Calculated properties

At the DFT-LDA level, rocksalt SnTe shows a cell volume per atom of 30 Å³/atom. Experiment gives SnTe (Fm-3m) a volume of 31.45 Å³/atom (diffraction). At the MACE-MPA-0 (machine-learned potential) level, YIrGa5 (space group P4/mmm) shows a cell volume per atom of 19 Å³/atom. According to r2SCAN meta-GGA, TlCu3ZnS3 (space group Pmm2) has a cell volume per atom of 18 Å³/atom. At the r²SCAN+U+rVV10 level, PbTiO2 (space group P2_1/c) (non-spin-polarized) shows a cell volume per atom of 16 Å³/atom. At the r²SCAN+rVV10 level, NaLiTeSe3 (space group P2_1/m) shows a cell volume per atom of 25 Å³/atom. According to PET-OMat-S (machine-learned potential), Ti2Mo (space group C2/m) has a cell volume per atom of 17 Å³/atom. At the PET-MAD-S 1.6 (machine-learned potential) level, Ca3AuIn3Si2 (space group P-62m) shows a cell volume per atom of 23 Å³/atom. At the PET-OMat-S (machine-learned potential) level, ZnSnAsSb (space group R3m) shows a cell volume per atom of 29 Å³/atom.